orthorhombic Ho₃Cu₄Ge₄ (Immm, orthorhombic); r2SCAN, harmonic, at constant volume; harmonic heat capacity C_V at 298 K (r2SCAN): 262 J/(mol K)
hexagonal RuIr₃ (P6₃/mmc, hexagonal); r2SCAN, harmonic, at constant volume; harmonic heat capacity C_V at 298 K (r2SCAN): 94.8 J/(mol K)
cubic WRu₂Be (Fm3̄m, cubic), element: Be; r2SCAN, harmonic, at constant volume; harmonic heat capacity C_V at 298 K (r2SCAN): 88.8 J/(mol K)
hexagonal Ba₃Zn₂Ga₄ (P6̄m2, hexagonal); r2SCAN+rVV10, harmonic, at constant volume; harmonic heat capacity C_V at 298 K (r2SCAN): 218.7 J/(mol K)
Ti7MnFe16Si8 (Fm-3m); r2SCAN, harmonic, at constant volume; harmonic heat capacity C_V at 298 K (r2SCAN): 675 J/(mol K)
chalcopyrite-type CuPN₂, element: Cu; r2SCAN, harmonic, at constant volume; harmonic heat capacity C_V at 298 K (r2SCAN): 63.6 J/(mol K)
hexagonal Hf₃CdC₂ (P6₃/mmc, hexagonal); r2SCAN, harmonic, at constant volume; harmonic heat capacity C_V at 298 K (r2SCAN): 123.0 J/(mol K)
orthorhombic La₂CoGaO₆ (Pmma, orthorhombic); r2SCAN+rVV10, harmonic, at constant volume; harmonic heat capacity C_V at 298 K (r2SCAN): 197 J/(mol K)
ε-dititanium nitride (Ti2N) (P4₂/mnm, tetragonal); r2SCAN, harmonic, at constant volume; harmonic heat capacity C_V at 298 K (r2SCAN): 57.6 J/(mol K)
tetragonal Th₂Ge (I4/mcm, tetragonal); r2SCAN+rVV10, harmonic, at constant volume; harmonic heat capacity C_V at 298 K (r2SCAN): 72.9 J/(mol K)
rhombohedral Y₂SeI₂ (R3̄m, rhombohedral); r2SCAN+rVV10, harmonic, at constant volume; harmonic heat capacity C_V at 298 K (r2SCAN): 120.5 J/(mol K)
Ti4GaC3 (P63/mmc); r2SCAN, harmonic, at constant volume; harmonic heat capacity C_V at 298 K (r2SCAN): 146.4 J/(mol K)
GaVO4 (Cmcm); r2SCAN, harmonic, at constant volume; harmonic heat capacity C_V at 298 K (r2SCAN): 106.8 J/(mol K)
zinc-blende GaP (F-43m); r2SCAN, harmonic, at constant volume; harmonic heat capacity C_V at 298 K (r2SCAN): 43.4 J/(mol K) [experiment: heat capacity = 44.2 J/(mol K) (300 K)]
tetragonal Rb₅O (P4/mbm, tetragonal); r2SCAN+rVV10, harmonic, at constant volume; harmonic heat capacity C_V at 298 K (r2SCAN): 147.0 J/(mol K)
tetragonal ZrNbAl₆ (P4/mmm, tetragonal); r2SCAN, harmonic, at constant volume; harmonic heat capacity C_V at 298 K (r2SCAN): 176.0 J/(mol K)
trigonal Ti₉PbSi₂C₆ (P3̄m1, trigonal); r2SCAN, harmonic, at constant volume; harmonic heat capacity C_V at 298 K (r2SCAN): 338 J/(mol K)
hexagonal SrCuAs (P6₃/mmc, hexagonal); r2SCAN, harmonic, at constant volume; harmonic heat capacity C_V at 298 K (r2SCAN): 72.0 J/(mol K)
orthorhombic WMo₃Re₄ (Pmm2, orthorhombic); r2SCAN, harmonic, at constant volume; harmonic heat capacity C_V at 298 K (r2SCAN): 190.4 J/(mol K)
hexagonal KSi₂O₃N (P6₃22, hexagonal); r2SCAN, harmonic, at constant volume; harmonic heat capacity C_V at 298 K (r2SCAN): 113.4 J/(mol K)
orthorhombic LiSi₃N₄ (Cmc2₁, orthorhombic); r2SCAN, harmonic, at constant volume; harmonic heat capacity C_V at 298 K (r2SCAN): 115.2 J/(mol K)
monoclinic BaMg₂Si₂O₇ (C2/c, monoclinic); r2SCAN, harmonic, at constant volume; harmonic heat capacity C_V at 298 K (r2SCAN): 204 J/(mol K)
scheelite-type barium molybdate (BaMoO4) (I4₁/a, tetragonal); r2SCAN, harmonic, at constant volume; harmonic heat capacity C_V at 298 K (r2SCAN): 115.8 J/(mol K) [experiment: heat capacity = 114.7 J/(mol K) (298 K)]
Ti2Ir4BeZn (R-3m), element: Zn; r2SCAN, harmonic, at constant volume; harmonic heat capacity C_V at 298 K (r2SCAN): 181.6 J/(mol K)
Na2Cd2OTe2 (I4/mmm); r2SCAN, harmonic, at constant volume; harmonic heat capacity C_V at 298 K (r2SCAN): 166.6 J/(mol K)
tetragonal CuCd₂GaTe₄ (I4̄, tetragonal); r2SCAN, harmonic, at constant volume; harmonic heat capacity C_V at 298 K (r2SCAN): 193.6 J/(mol K)
hexagonal rhenium diboride (ReB2); r2SCAN, harmonic, at constant volume; harmonic heat capacity C_V at 298 K (r2SCAN): 46.2 J/(mol K)
orthorhombic Ti₃B₄ (Immm, orthorhombic); r2SCAN, harmonic, at constant volume; harmonic heat capacity C_V at 298 K (r2SCAN): 113.4 J/(mol K)
cubic yttrium zirconate (Y2Zr2O7) (Fd3̄m, cubic); r2SCAN, harmonic, at constant volume; harmonic heat capacity C_V at 298 K (r2SCAN): 218 J/(mol K) [experiment: Y2Zr2O7 (Fm-3m): heat capacity = 215.03 J/(mol K) (298 K)]
A15 tantalum metal (Ta); r2SCAN, harmonic, at constant volume; harmonic heat capacity C_V at 298 K (r2SCAN): 24.1 J/(mol K) [experiment: Ta (Im-3m): heat capacity = 25 J/(mol K) (293 K, listed as c_v)]
orthorhombic Zr₃InN (Cmcm, orthorhombic); r2SCAN, harmonic, at constant volume; harmonic heat capacity C_V at 298 K (r2SCAN): 111.0 J/(mol K)
BaLa3Ga4 (Pmmn); r2SCAN+rVV10, harmonic, at constant volume; harmonic heat capacity C_V at 298 K (r2SCAN): 195.2 J/(mol K)